{"compound": "TbPtGe", "space_group": "Pnma", "method": "r2SCAN meta-GGA", "average volume per atom [Å³ per atom]": 19.4, "lab value": "volume = 18.98 Å³/atom (diffraction)"}
{"compound": "rhombohedral BiMgO3", "space_group": "No. 146", "method": "r2SCAN meta-GGA", "bulk modulus B_0 [GPa]": 123}
{"compound": "tetragonal BaIn2Se4", "space_group": "No. 97", "system": "at 300 K", "method": "r2SCAN+rVV10", "lattice thermal conductivity [W/mK]": 1.9, "isotopically pure lattice thermal conductivity [W/mK]": 1.9, "lattice thermal conductivity including grain-boundary scattering (100 nm grains) [W/mK]": 1.4, "lattice thermal diffusivity α_L [mm²/s]": 1.5, "volumetric heat capacity at constant volume [MJ/(m³ K)]": 1.29, "heat-capacity-weighted anharmonic linewidth (% of frequency)": 2.1}
{"compound": "Li2CdSnS4", "space_group": "Pmn21", "system": "N on S's site, site 2a at 0 0.68 0.63", "method": "r2SCAN with HSE06 band edges", "trap level E_t − E_v (3+/2+) [eV]": 0.17, "trap depth E_c − E_t (3+/2+) [eV]": 2.90, "trap level E_t − E_v (0/-) [eV]": 1.40, "trap depth E_c − E_t (0/-) [eV]": 1.66}